We ran r2SCAN on sodium hexafluoroantimonate (NaSbF6) [R-3] and found that its magnetization M is 0.00 μB/atom. We ran r2SCAN+rVV10 on HgB2O3F2 [Cm] and found that its decomposition energy ΔEd (compound minus competing phases) is 2 meV atom⁻¹. We ran r2SCAN on SnTiHf [P63/mmc] and found that its E_form is -0.28 eV/atom. We ran r2SCAN on ordered Mg2.5Hg1.5Ga [P4/mmm] and found that its lowest plasma energy ħω_p over all polarisations is 8.82 eV. We ran r2SCAN on Ga5AuMg3 [P-62m] and found that its density is 6.31 g/cm^3, its cohesive energy is 2.77 eV/atom and its Fermi-level density of states is 0.284 per eV per atom. When MnSr2TeO6 [C2/m] is calculated with PET-OMat-S (machine-learned potential), the lowest zone-centre optic mode frequency (negative when imaginary) is 66.09 cm^-1. When Al2InSb3 [Imm2] is calculated with HSE06@PBE, the calculated E_gap is 1.44 eV. We ran PBE0 on zinc-blende boron phosphide [F-43m] ((001) biaxial strain, ε = +1.2%) and found that its calculated smallest direct gap is 4.854 eV. Experiment gives BP (F-43m) a smallest direct gap of 4.25 eV (film, photo- and electroreflectance). When zinc-blende cadmium telluride [F-43m] (-2% uniaxial deformation along [111]) is calculated with PBEsol, the orientationally averaged effective hole mass (harmonic average) is 0.149 m0, the strain energy Es is 2.342 meV atom⁻¹ and the applied uniaxial stress (σ > 0 for tension) is -1.005 GPa. In experiments on unstrained CdTe (zincblende, F-43m), the hole mass is 0.66 m_e (77 K). When a two-dimensional (2D) nanosheet of SnCuO2 [P4mm] (number of layers: 1) is calculated with PBE+D3(BJ) (remark: doubtful), the cleavage energy Ecl is 0.38 J/m². When lithium nitrate (LiNO3) [R-3c] is calculated with PBE, the E_form is -0.97 eV/atom. As measured, LiNO3 (R-3c) has a formation enthalpy of -115.35 kcal/mol (298 K). We ran HSE06@PBE on BiAu2AsO8 [C2] and found that its calculated smallest direct gap is 2.525 eV. When PtCo7 [P-6m2] is calculated with PBE, the density is 10.90 g/cm^3, the decomposition energy ΔEd (compound minus competing phases) is 20 meV atom⁻¹, the cohesive energy is 5.11 eV/atom and the Fermi-level density of states is 0.90 per eV per atom. We ran HSE06 on MgSnP2 [Pmc21] and found that its calculated min. direct gap is 1.48 eV. When Si4CSn3 [Pm] (under 2 GPa pressure) is calculated with PBEsol, the cell volume per atom is 21.1 Å³/atom. When Ti2GaNaO6 [Pm] (nonmagnetic calculation) is calculated with r2SCAN, the density is 3.70 g/cm^3 and the cohesive energy is 5.83 eV/atom. When Fe2BaTe3 [Pm] is calculated with r2SCAN+rVV10, the cell volume per atom is 30.1 Å³/atom. When Cu3Na2KSb2 [R-3m] (temperature: 600, bands: hse06, doping: 20) is calculated with r2SCAN's bands fitted to HSE06's (with spin-orbit coupling), the band gap (+) or band overlap (−) of the band structure used, in HSE06 with SOC is 1.03 eV. When a two-dimensional (2D) nanosheet of α-tin monoxide [P4/nmm] (5L) is calculated with PBE+D3(BJ), the cleavage energy Ecl is 0.58 J/m². When Mn2ThC [P4/nmm] is calculated with r2SCAN+rVV10 (remark: the magnetic order is undecided), the magnetization M is 0.00 μB/atom. When Cu2As3P [R-3] is calculated with r2SCAN, the density is 6.31 g/cm^3, the decomposition energy ΔEd (compound minus competing phases) is 172 meV atom⁻¹, the cohesive energy is 3.19 eV/atom and the Fermi-level density of states is 0.41 per eV per atom. When sodium metaphosphate (NaPO3) [P212121] is calculated with HSE06, the calculated min. direct gap is 7.03 eV and the density is 2.48 g/cm^3. Experimentally, NaPO3 (amorphous) has a density of 2.47 g/cm³ (melt-derived metaphosphate glass). We ran PBEsol on Be2MnScSi2 [P-3m1] (at 4 GPa) and found that its calculated E_gap is 0.00 eV. We ran PBEsol on Sc2TcIn [P4/mmm] and found that its electrical resistivity at 300 K is 25.3 μΩ-cm.